Y₃Zn₂Al₂Ge₄As in R3m; r2SCAN; formation energy: -0.73 eV/atom
La₆In₂NF in Fm-3m; r2SCAN+rVV10; colour CIELAB (L*): 81; colour CIELAB (a*): 3; colour CIELAB (b*): 2; colour CIELAB (C*): 3
LaYRh₄Sn₂ in P-6m2; r2SCAN; nearest neighbours (Rh–Sn): 2.67 Å; nearest neighbours (Y–Rh): 2.97 Å; nearest neighbours (La–Rh): 3.08 Å
CuTaNbTe₄ in Pm; r2SCAN; resistivity times mean free path along worst axis: 83.4 ×10⁻¹⁶ Ω m²
KBC₄O₈ in Cmcm; r2SCAN; elastic constant (C11): 32.0 GPa; elastic constant (C12): 0.3 GPa; elastic constant (C13): -0.7 GPa; elastic constant (C22): 99.1 GPa; elastic constant (C23): 5.2 GPa; elastic constant (C33): 34.1 GPa
ScMgNiZn in F-43m; r2SCAN; states at the Fermi level per eV per atom of its element (Sc 3d): 0.99; states at the Fermi level per eV per atom of its element (Ni 3d): 0.54; states at the Fermi level per eV per atom of its element (Zn 3d): 0.013
PbGeAs₂ in I-42d; HSE06 (remark: doubtful: it includes the strain energy of another functional's geometry); formation energy: 0.08 eV/atom
NbMo₃ in P4/mmm; r2SCAN; density: 9.757 g/cm³; mean distance to the nearest neighbour: 2.751 Å; lattice constant a: 3.186 Å; lattice constant c: 6.385 Å; mean distance from the Nb site to its 8 nearest neighbours: 2.781 Å
TbFeSi₂ in Cmcm; r2SCAN (remark: 4f moments left out); largest atomic moment: 2.61 μB; magnetisation: 0.00 T; size of the spin polarisation at Fermi level: 0.00 %; lead of parallel spins over the best other order: -8 meV per magnetic atom
face-centered cubic gold, (110) face, Au termination above Au; r2SCAN; work function: 4.92 eV; vs experiment: work function = 5.16 eV (single crystal, (110) face, recommended from several methods)
Ba3Zr2O7 in I4/mmm, Al on Zr's site; HSE06; transition level above valence band (+1/-1): 1.05 eV; transition level below conduction band (+1/-1): 3.63 eV
HgZn₃Se₄ in Pmn2₁, neutral Hg-site vacancy, Hg-rich chemical potentials; r2SCAN+rVV10; unrelaxed formation energy: 2.87 eV; change of net moment: 0.0 μB
SmIr₂Ge₂ in P4/nmm; r2SCAN; reflectance (450 nm): 43 %; reflectance (550 nm): 50 %; reflectance (633 nm): 52 %; reflectance (650 nm): 53 %
SrHgS₂ in R-3m, (01-12) face; r2SCAN; surface ionization energy: 5.72 eV
CsZn₂HP₂O₈ in Cmce, (110) face, O (out of PO) termination above O, P (out of PO) and O, from the bulk band edges; r2SCAN; surface ionization energy: 7.71 eV
YbAuZn in Pnma; r2SCAN (remark: metallic, and in good metals electrons carry most of the heat); bulk over shear modulus: 3.80; longitudinal sound speed: 2.98 km/s; transverse sound speed: 1.31 km/s; mean sound speed: 1.48 km/s; Debye temperature: 162 K; minimum lattice thermal conductivity: 0.42 W/(m K)
Ba2MgBi2 in C2/c; HLE16; computed widest gap near the Fermi level: 1.304 eV; computed gap between filled and empty levels: 1.304 eV
cubic SrTiO3 in Pm-3m, interstitial Ti; DD-RSH-CAM (remark: The perfect crystal gains by a distortion that a defect or a carrier set off in the larger supercell, so it is probably unstable at 0 K, and these numbers are for the undistorted form); transition level above valence band (+4/+3): 2.83 eV; transition level below conduction band (+4/+3): 1.43 eV
PdCrTe₄ in C2/m; r2SCAN+rVV10; states at Fermi level with spin-orbit coupling: 0.32 per eV per atom
cubic diamond (carbon), complex formed by a S substitutional and the vacancy; HSE06; binding energy (positive if they attract) (Fermi level at the valence band's top): 3.65 eV; binding energy (positive if they attract) (Fermi level at mid-gap): 9.39 eV; binding energy (positive if they attract) (Fermi level at the conduction band's bottom): 9.62 eV; binding energy (positive if they attract) (between neutral defects): 10.91 eV
C₈H₆MoO₃ in P2₁/c; r2SCAN+rVV10; energy above hull: 342 meV/atom; cohesive energy: 5.28 eV/atom; density: 2.00 g/cm³
Nb in Im-3m; BEEF-vdW; volume: 18.2 Å³/atom; vs experiment: volume = 18.07 Å³/atom (diffraction)
HgTe₆ in C2; r2SCAN+rVV10; volume: 33.3 Å³/atom
Co₃CuN in Pm-3m; LDA (remark: doubtful); lowest optical phonon at the zone centre (negative if imaginary): 146.4 cm⁻¹